Q: What does r2SCAN give for orthorhombic Ca2MnPdSi (calcium manganese palladium silicide) (Cmcm, orthorhombic)?
A: The E_f is -0.58 eV atom⁻¹.

Task: estimate the PBEsol result for rhombohedral WTiC (tungsten titanium carbide) (R3m, rhombohedral).
Answer: E_f -0.43 eV atom⁻¹

Q: What does r²SCAN+D4 give for monoclinic C2N2S2 (C2/c, monoclinic)?
A: The E_f is 0.55 eV atom⁻¹.

Q: What does r2SCAN give for ScAlO3 (R3m)?
A: The E_f is -3.54 eV atom⁻¹.

Q: What does r2SCAN give for ZrIrB (Pmma)?
A: The E_f is -0.90 eV atom⁻¹.

Task: estimate the r2SCAN result for BeSnF4 (P21/m).
Answer: E_f -2.95 eV atom⁻¹

Q: What does r2SCAN give for ZnGa2P4 (Pna21)?
A: The E_f is -0.39 eV atom⁻¹.

Q: What does r²SCAN+rVV10 give for monoclinic UZrO4Cl2 (Pm, monoclinic) (without spin polarization)?
A: The E_f is -2.89 eV atom⁻¹.

Task: estimate the HSEsol result for tetragonal BaAg2As4 (barium silver arsenide) (I4/mmm, tetragonal).
Answer: E_f -0.28 eV atom⁻¹

Q: What does PBE give for orthorhombic intermetallic Y3Co6Sn5 (Immm, orthorhombic)?
A: The E_f is -0.35 eV atom⁻¹.

Experiment gives MnAs (kaneite, P63/mmc) a formation enthalpy of -57.3 kJ/mol (single crystal, 298.15 K).
Q: What does r2SCAN give for hexagonal MnAs (manganese arsenide) (P63/mmc, hexagonal)?
A: The E_f is -0.31 eV atom⁻¹.

Q: What does r2SCAN give for Al?
A: The E_f is 0.00 eV atom⁻¹.

Task: estimate the r2SCAN result for Re5Os3Pd4 (R3m).
Answer: E_f -0.05 eV atom⁻¹

In experiments on Ca2Fe2O5 (Pnma), the formation enthalpy is -2140 kJ/mol, or -2.46 eV/atom (298 K, thermochemical tables).
Q: What does r²SCAN+U give for monoclinic Ca2Fe2O5 (calcium iron oxide) (C2/c, monoclinic)?
A: The E_f is -2.40 eV atom⁻¹.

Task: estimate the PBE result for tetragonal MgIn2Cl4 (magnesium indium chloride) (I-42d, tetragonal).
Answer: E_f -1.26 eV atom⁻¹

Measurements on TeO2 (P41212) find a formation enthalpy of -77.1 kcal/mol (298 K).
Task: estimate the r²SCAN+rVV10 result for tetragonal TeO2 (P42/ncm, tetragonal).
Answer: E_f -1.09 eV atom⁻¹